Simulation summary

Q: What does HSE03 give for L10 CoPt in P4/mmm (-2.25% biaxial strain in the (001) plane) (remark: doubtful: the run may have ended in a false, metastable or unconverged electronic or spin state)?
A: The net magnetization is 1.29 Bohr magnetons per atom.
When unstrained CoPt (P4/mmm) is measured, the net moment is 1.2 μB/atom.

Task: estimate the r²SCAN+U result for Nd2WO6 (neodymium oxytungstate) in #15 (remark: 4f moments left out).
Answer: net magnetization 0.00 Bohr magnetons per atom

Task: estimate the AM05 result for Mn3S12Sb4Sm2 in #12 (remark: in its own antiferromagnetic order; 4f moments left out).
Answer: net magnetization 0.00 Bohr magnetons per atom

Task: estimate the r²SCAN+rVV10 result for Cd4GeSe6 in #9.
Answer: net magnetization 0.00 Bohr magnetons per atom

Q: What does r²SCAN+U give for Li2Mn(CO3)(SO4) in P21/m?
A: The net magnetization is 0.00 Bohr magnetons per atom.

Q: What does r²SCAN+U+rVV10 give for KPbCrCl6 in P312?
A: The net magnetization is 0.00 Bohr magnetons per atom.

Task: estimate the r²SCAN+rVV10 result for Br6KNaPa in #163.
Answer: net magnetization 0.11 Bohr magnetons per atom

Task: estimate the PBEsol+SOC result for B4UW in #65 (remark: doubtful).
Answer: net magnetization 0.05 Bohr magnetons per atom

Q: What does PBEsol give for MnNi5Pd in #44?
A: The net magnetization is 0.98 Bohr magnetons per atom.

Q: What does r²SCAN+rVV10 give for K3Pu2Se6Y in #12?
A: The net magnetization is 0.00 Bohr magnetons per atom.

Q: What does r²SCAN+rVV10 give for Ag4In3S8Tl in #115?
A: The net magnetization is 0.00 Bohr magnetons per atom.

Q: What does r²SCAN+U give for MnSnO3 in R3c?
A: The net magnetization is 0.00 Bohr magnetons per atom.